Simulation summary

BaCrPu₂N₄ (Cmcm) | HSE06 | theoretical band gap 0.0 eV
Cd₂Ga₂O₅ (R3m), at the lattice parameters of Cd₂In₂O₅ | LDA | theoretical band gap 0.0 eV
Hf₂Ti₃RhSb₃ (P6₃/mcm) | PBEsol | theoretical band gap 0.0 eV
In2Al2PAs3 (Cm) | N12-SX | theoretical band gap 1.6 eV
BaCaZr₂O₆ (Imm2) | HSE12 | theoretical band gap 5.7 eV
K₂AgAs (Cmcm) | HSE06 | theoretical band gap 1.7 eV
iron monoaluminide (Pm3̄m), [001], [110] shear strain component = +3% | MN15-L | theoretical band gap 0.0 eV [experiment: unstrained FeAl (Pm-3m): band gap = 0 eV (metallic, no gap)]
ilmenite-type zinc metagermanate, (101̄1) slab, thickness t = 16.5 Å | r2SCAN | theoretical band gap 2.4 eV